Calculated properties

C1 Ge10 Si1 [Cm, no. 8], external pressure of 1 GPa
functional: PET-OMAD-S (machine-learned potential)
average volume per atom: 20.1 Å^3/atom

Ba6 Bi7 O21 [R-3, no. 148]
functional: r2SCAN meta-GGA
average volume per atom: 16.6 Å^3/atom

hcp iron [P63/mmc, no. 194], uniaxial [1-100] strain of +1%
functional: PET-OMat-S (machine-learned potential)
average volume per atom: 10.3 Å^3/atom
measured: unstrained Fe (Im-3m): volume 11.77 Å³/atom (300 K, diffraction)

Bi2 O6 Sb1 Y6 [Fmmm, no. 69]
functional: MACE-MPA-0 (machine-learned potential)
average volume per atom: 20.3 Å^3/atom

FePt9Al2 [P4/mmm]
functional: r2SCAN meta-GGA
average volume per atom: 14.7 Å^3/atom

Sr5Ru2N7 [P-1]
functional: r2SCAN meta-GGA
average volume per atom: 17.3 Å^3/atom

Ti4Ru3In [P4/mmm]
functional: DFT (PBEsol)
average volume per atom: 15.1 Å^3/atom

C2H7N3S [P21/c, no. 14]
functional: r2SCAN+rVV10
average volume per atom: 8.9 Å^3/atom
measured: volume 9.58 Å³/atom (100 K, diffraction)

B2 Ni7 Y3 [P63/mmc, no. 194]
functional: r2SCAN meta-GGA
average volume per atom: 13.1 Å^3/atom

In8P3As4Sb [Pm]
functional: PBEsol0
average volume per atom: 27.3 Å^3/atom

Fe4 Si3 Ti1 [P4/mmm, no. 123], +1% biaxial strain parallel to (001)
functional: DFT (PBEsol)
average volume per atom: 10.8 Å^3/atom

Cu1 Ge2 Ta1 [P4/nmm, no. 129]
functional: TM
remark: doubtful: the cell isn't fully relaxed
average volume per atom: 14.8 Å^3/atom